Computed values

compound; symmetry; expt.; theory; volume per atom [Å3/atom]
yttrium oxybromide (YOBr); No. 129; -; r²SCAN+D4; 20.5
AcReN3; No. 221; -; r²SCAN+rVV10; 12.6
Pb2O; P42/mnm; Pb2O (Pn-3m): volume = 25.95 Å³/atom (diffraction); rev-vdW-DF2; 23.2
Sc2CCl2; R3m; -; r²SCAN+rVV10; 18.2